We ran r2SCAN+rVV10 on the (0001) rhombohedral ThHOCl surface (R-3m) and found that its surface semilocal EA is 3.76 eV and its surface IE (semilocal DFT) is 7.83 eV.

When the (110) surface of zinc-blende InAs (F-43m) is calculated with r2SCAN+rVV10, the surface semilocal EA is 4.75 eV and the surface IE (semilocal DFT) is 5.03 eV. When it is measured, the surface electron affinity is 4.9 eV (single crystal, (110) face, photoelectric threshold minus gap) and the surface ionisation energy is 5.42 eV ((110) face).

We ran r2SCAN+rVV10 on the (100) rock-salt SrPo surface and found that its surface semilocal EA is 2.70 eV and its surface IE (semilocal DFT) is 4.49 eV.

When the (100) surface of Ag2SiTe2Se (Cmc21) is calculated with r2SCAN+rVV10, the surface semilocal EA is 4.33 eV and the surface IE (semilocal DFT) is 4.99 eV.

When the (100) surface of Ca3Mo2O7 (Cmc21) is calculated with DFT-r2SCAN, the surface semilocal EA is 1.59 eV and the surface IE (semilocal DFT) is 2.04 eV.

We ran r2SCAN+rVV10 on the (110) chalcopyrite ZnGeP2 surface (I-42d) and found that its surface semilocal EA is 4.05 eV and its surface IE (semilocal DFT) is 5.43 eV. As measured, ZnGeP2 (I-42d) has a surface electron affinity of 3.58 eV.

When the (011) triclinic Ti2ON2 surface (P1) is calculated with DFT-r2SCAN (remark: about 0.9 eV less on a face of like energy; a learned potential puts a cut that couldn't be used 0.44 J/m² lower), the surface semilocal EA is 4.74 eV and the surface IE (semilocal DFT) is 6.11 eV.

We ran r2SCAN+rVV10 on the (100) cubic K3SbSe3 surface (P213) (remark: about 0.7 eV more on a face of like energy) and found that its surface semilocal EA is 1.76 eV and its surface IE (semilocal DFT) is 4.39 eV.